Calculated properties

[r²SCAN+U] trigonal Ni₈O₉ (No. 162) (remark: the magnetic order is undecided): maximum local magnetic moment = 1.67 Bohr magnetons, volume magnetization μ0M = 0.73 T, spin polarization ratio at the Fermi energy (absolute value) = 100 %, min(E_non-FM) − EFM = -8 meV per magnetic atom
[r²SCAN+U] monoclinic CaVF₅ (No. 14): formation enthalpy = -3.65 eV atom⁻¹
[r2SCAN] monoclinic MnV₂Se₂S₂ (No. 12), at 600 kelvin: frequency below which phonons contribute 50% of κL = 63 cm-1, frequency below which phonons contribute 90% of κL = 165 cm-1
[HSE06] SrPtO3 (P63mc): computed Eg (direct) = 3.80 eV, computed Eg (with SOC) = 3.53 eV, computed Eg^dir (with SOC) = 3.65 eV
[HSE06] monoclinic CaCuPtO₄ (No. 15): largest sphere-integrated Cu moment magnitude = 0.72 Bohr magnetons, largest sphere-integrated O moment magnitude = 0.13 Bohr magnetons
[r2SCAN] orthorhombic Sc₆Ni₂Ge (No. 71): number of 4p electrons per germanium atom in filled states = 3.5, mean energy of the filled germanium 4p states measured from the Fermi level = -2.77 eV
[r2SCAN] orthorhombic ZrRhSi (No. 62): plasma energy ħω_p = 2.99 eV, root-mean-square Fermi velocity = 3.04 ×10⁵ m/s, ρ0λ product = 17.3 ×10⁻¹⁶ Ω m², min. plasma freq. = 2.52 eV, largest intraband plasma frequency = 3.33 eV, ρλ product along the best axis = 14.7 ×10⁻¹⁶ Ω m²
[HSE06] monoclinic Mg₄MnCd₃S₄Te₄ (No. 8), [010] axis strained uniaxially by +4.5%: computed bandgap energy = 2.28 eV
[r2SCAN] Ta2NbAu (P4/mmm): DOS at the Fermi level (SOC included) = 0.83 per eV per atom
[r2SCAN] hexagonal TmZr₅ (21-31) surface (No. 189): surface energy γ = 1.72 J m⁻²
[r2SCAN] tetragonal Sc₂FeCo₅B₂ (No. 127): fractional change in magnetic moment per fractional change in volume = 1.19, bulk modulus B = 190 GPa
[PBEsol] trigonal Au₄Ga₃Pb₃ (No. 156): DOS within ~0.2 eV of EF = 0.333 states/eV per atom
[r2SCAN] monoclinic CH₆MnN₁₀ (No. 14): antiferromagnetic transition temperature = 200 K, molecular-field ordering temperature = 281 K, θCW = -283 K, magnon bandwidth W = 30 meV, spin-wave velocity along the fastest direction = 18 km/s, lowest magnon velocity = 13 km/s
[MS1] tetragonal SrCa₂LaNi (No. 123), (100) biaxial strain, ε∥ = -2.25%, ε⊥ = 0: DOS within ~0.2 eV of EF = 0.700 states/eV per atom, ΔE vs. the undeformed cell = 9.843 meV/atom, average of the two in-plane principal stresses (tension taken as positive) = -1.863 GPa
[HSE06, of the electrons alone, at long wavelengths] monoclinic GeB₂As₄O₁₁ (No. 5): refractive index = 1.428, refractive index anisotropy (Δn) = 0.136
[r²SCAN+rVV10] monoclinic Na₃Y₂ScSe₆ (No. 12), at 300 kelvin: frequency at 50% cumulative lattice thermal conductivity for 100 nm grains = 74 cm-1, frequency at 90% cumulative lattice thermal conductivity for 100 nm grains = 146 cm-1
[PBEsol] rhombohedral ordered Sn₀.₄Ge₀.₆S₀.₄Se₀.₆ (No. 160), at 2 gigapascals (remark: without LO-TO splitting): top zone-centre optical mode = 245 cm-1
[r²SCAN+rVV10] YMg(100)/SrAgP(10-10) interface: minimum distance across the interface d_min = 2.68 Å, interfacial dipole energy = -0.557 eV
[r2SCAN] tetragonal BaIn₂Ga₂ (No. 139): mean Bader charge on barium atoms = 1.23 e, mean Bader charge on indium atoms = -0.15 e, mean Bader charge on gallium atoms = -0.47 e
[r²SCAN+rVV10] monoclinic Tl₂LaInCl₆ (No. 14): number of 6s electrons per thallium atom in filled states = 1.9, centre of gravity of the occupied Tl 6s states with respect to the top of the valence band = -3.60 eV, number of 6p electrons per thallium atom in filled states = 0.7, number of 5d electrons per lanthanum atom in filled states = 1.5, number of 4f electrons per lanthanum atom in filled states = 0.2, centre of gravity of the occupied La 4f states with respect to the top of the valence band = -2.08 eV
[r²SCAN+rVV10] rhombohedral InSbTe₃ (No. 160), at 300 kelvin: frequency at 50% cumulative lattice thermal conductivity for 100 nm grains = 33 cm-1, frequency at 90% cumulative lattice thermal conductivity for 100 nm grains = 85 cm-1
[r²SCAN with spin–orbit coupling] monoclinic MnGeF₆ (No. 14): MAE/V = 0.010 MJ/m³, E_MAE = 0.0067 meV per magnetic atom
[r²SCAN+rVV10] tetragonal MgGaAlTe₄ (No. 82), at 300 kelvin: median MFP of heat-carrying phonons = 84 nm, median velocity of the phonons responsible for heat conduction = 1.8 km/s, median τ of heat-carrying phonons = 42 ps
[PBEsol] tetragonal YCu₄Zn₂ (No. 139): lowest ω_opt(Γ) (< 0 if imaginary) = 102.5 cm-1
[r²SCAN+rVV10 with HSE06 band edges] P63/mmc InGaO3(10-12) on Fm-3m Na2S(110): valence-band offset (InGaO₃ minus Na₂S) = -1.51 eV, conduction-band offset (InGaO₃ minus Na₂S) = -1.80 eV
[r²SCAN+rVV10] a-Zn₀.₃₅Si₀.₃W₀.₂Sn₀.₁₅O₁.₈₅ (remark: a learned potential made the glass; this method failed its lab check; its conductivities tend to be low): kAF (T = 600 K) = 0.617 W m-1 K-1
[HSE06 with spin–orbit coupling] orthorhombic NaPd₃Si₂ (No. 44), n-type conduction: maximum PF/τ at 300 K = 1.4 ×10¹⁰ W/(m K² s), maximum PF/τ at 600 K = 3.9 ×10¹⁰ W/(m K² s), maximum PF/τ at 900 K = 5.6 ×10¹⁰ W/(m K² s)
[r²SCAN+U+rVV10] TlMn2InCl6 (C2/c): Mn spin moment magnitude (with SOC) = 4.31 Bohr magnetons
[HSE06] Co2FeGe (P4/mmm): computed bandgap energy = 0.00 eV
[HSE06] orthorhombic LaScO₃ (No. 62): computed Eg (direct) = 5.85 eV [experiment: band gap 6.0 eV (onset of optical conductivity)]
[r2SCAN] La2NBr2F (Ibam), self-trapped electron (remark: no self-trapped carrier was found): polaron self-trapping energy = 0.00 eV
[r²SCAN+rVV10] amorphous Hf50Si23Lu14Al13 oxide (remark: a learned potential made the glass; this method failed its lab check; its conductivities tend to be low): kAF (T = 600 K) = 0.818 W m-1 K-1